Simulation summary

| Formula | Symmetry | System | observed | Method | Remark | Result |
|---|---|---|---|---|---|---|
| MnCo₃ | #139 | - | Co0.75Mn0.25 (alloy, Fm-3m): saturation moment per atom 0.5 μB (magnetisation) | r2SCAN with spin–orbit coupling | - | spin-only saturation magnetization μ₀M_s 2.26 T |
| Ge8Si15CS48 | P1 | (21-1) surface | - | r²SCAN | may be polar | surface energy per unit area 0.2 J/m^2 |
| amorphous As22Ge21Se51S6 | - | - | - | r2SCAN+rVV10 | a learned potential made the glass; this method failed its lab check; its conductivities tend to be low | harmonic Allen-Feldman heat conductivity at 300 K 0.157 W/m·K; thermal diffusivity (300 K) 0.117 mm²/s |
| Pd₇Ge₂Sb | #139 | - | - | r²SCAN | - | imaginary part of the dielectric constant due to interband transitions at 3 eV 11; imaginary part of the dielectric constant due to interband transitions at 5 eV 6.8 |
| RaSrHfSnO₆ | #216 | - | - | r²SCAN | - | Sn–O nearest-neighbor distance 2.07 Å; Hf–O nearest-neighbor distance 2.08 Å; Ra–O nearest-neighbor distance 2.93 Å; Sr–O nearest-neighbor distance 2.93 Å |
| Sc₃Cu₄Si₄ | #71 | - | - | r²SCAN | - | unscreened Drude plasma energy 3.61 eV; minimum Drude plasma frequency over polarization directions 2.31 eV; position of the lowest plasmon resonance 15.92 eV; solar-weighted absorptance of an optically thick sample 45 %; daylight transmission at 10 nm thickness 36 %; width of the photon-energy range with hyperbolic dispersion 0.00 eV |
| Ba₂SrSnN | #123 | - | - | r2SCAN+rVV10 | - | Ba-5d N(EF) per eV per Ba atom 0.36; Sr-4d N(EF) per eV per Sr atom 0.26; Sn-5s N(EF) per eV per Sn atom 0.009; Sn-5p N(EF) per eV per Sn atom 1.54; N-2p N(EF) per eV per N atom 0.31 |
| L21 Co₂FeAl(110) on top of cubic LaRu₂(110) | - | - | - | r2SCAN+rVV10 | - | work per unit area to separate the interface into two free surfaces 3.79 J/m^2; shortest nearest-neighbour distance across the interface 2.39 Å; work function difference (Co₂FeAl minus LaRu₂) 1.15 eV |
| Ge2O3 | P21/c | - | - | r2SCAN+U | - | crystal density 5.32 g cm⁻³ |
| TiV₂CN₂ | #156 | - | - | r²SCAN | - | net magnetic moment μ 0.3 μB/atom |
| NaLiTeO₄ | #82 | [110] axis strained uniaxially by +1.6% | - | G0W0+BSE | - | binding energy of the lowest Q = 0 exciton 2.677 eV; lowest bright exciton energy 5.375 eV; n_BSE(589 nm) 1.583 |
| melilite-type Ba₂CoSi₂O₇ | - | (100) surface plane, O-terminated, with Ba beneath | - | r2SCAN+U | - | atom-projected moment m of the Co atoms closest to the surface 2.42 μ_B |
| Fm-3m Au(111) on P21/c Ba2TiO4(10-1) | - | - | - | r2SCAN+rVV10 with HSE06 band edges | this method failed a lab check: a barrier's change between two metals on one substrate | φBn 3.13 eV; φBp 2.64 eV |
| Zn2FeSbO6 | P21/m | - | - | r2SCAN+U shifted to the HSE06 gap | - | long-wavelength index of refraction 2.11; electronic dielectric constant 4.46; refractive index at 589 nm 2.18; birefringence in the long-wavelength limit 0.026; Δn at 589 nm 0.036; reciprocal dispersive power 20 |
| CdZnS₂ | #122 | electrons | - | r2SCAN with spin–orbit coupling | - | Seebeck coefficient at 300 K and a carrier concentration of 1e+18 cm⁻³ -273 μV/K; Seebeck coefficient at 300 K and a carrier concentration of 1e+19 cm⁻³ -107 μV/K; Seebeck coefficient at 300 K and a carrier concentration of 1e+20 cm⁻³ -28 μV/K |
| Nb₃V₄Sn₂ | #164 | - | - | PBEsol | - | elastic modulus C33 306.3 GPa; elastic modulus C44 54.35 GPa; Poisson's ratio (Hill) 0.352; speed of sound (longitudinal, polycrystalline) 5.508 km/s; aggregate shear-wave velocity VS 2.633 km/s; θD^el 349.5 K |